Computed values

* Sr<sub>2</sub>FePdO<sub>6</sub> [R-3]: r²SCAN+U magnetic moment 0.10 μB/atom
* Sb<sub>2</sub>AsSe [Cm]: r²SCAN+rVV10 magnetic moment 0.00 μB/atom
* VCuCd<sub>2</sub> [P4/mmm], in the VCuGa<sub>2</sub> lattice: DFT-PBEsol magnetic moment 0.25 μB/atom
* Ni<sub>3</sub>PdSb<sub>3</sub> [Pmn2<sub>1</sub>]: r²SCAN+rVV10 magnetic moment 0.00 μB/atom
* Cr<sub>2</sub>HfS<sub>4</sub> [C2/m]: DFT-r2SCAN magnetic moment 1.05 μB/atom
* SrIrPdO<sub>6</sub> [P312]: vdW-DF-cx magnetic moment 0.27 μB/atom
* NaAgTcF<sub>6</sub> [P-31c]: DFT-r2SCAN magnetic moment 0.00 μB/atom
* TbVB<sub>4</sub> [Pbam]: DFT-r2SCAN (remark: 4f moments left out) magnetic moment 0.00 μB/atom
* Sn2TeSe [R3m]: r²SCAN+rVV10 magnetic moment 0.00 μB/atom
* Cu<sub>2</sub>(SeO<sub>3</sub>)<sub>2</sub>·H<sub>2</sub>O [P2<sub>1</sub>/c]: r²SCAN+U magnetic moment 0.00 μB/atom
* ZrMnGe [P4/nmm]: DFT-r2SCAN magnetic moment 1.18 μB/atom
* VCr<sub>2</sub>Si [Ama2]: DFT-r2SCAN magnetic moment 0.00 μB/atom
* Ta2MoO6 [P-31m]: r²SCAN+U magnetic moment 0.00 μB/atom
* Fe<sub>2</sub>Pd<sub>9</sub>Bi [I4/mmm], I4/mmm ordered phase, 56% dissimilar pairs: DFT-r2SCAN magnetic moment 0.76 μB/atom
* Ca<sub>2</sub>Ru<sub>2</sub>O<sub>7</sub> [Ima2]: DFT-r2SCAN magnetic moment 0.00 μB/atom
* CeCo₄Al [Cmmm]: DFT-r2SCAN (remark: the magnetic order is undecided) magnetic moment 0.00 μB/atom; vs experimental value: CeCo4Al (alloy, P6/mmm): saturation moment per atom 0.3333 μB (4 K, magnetisation to 9 T)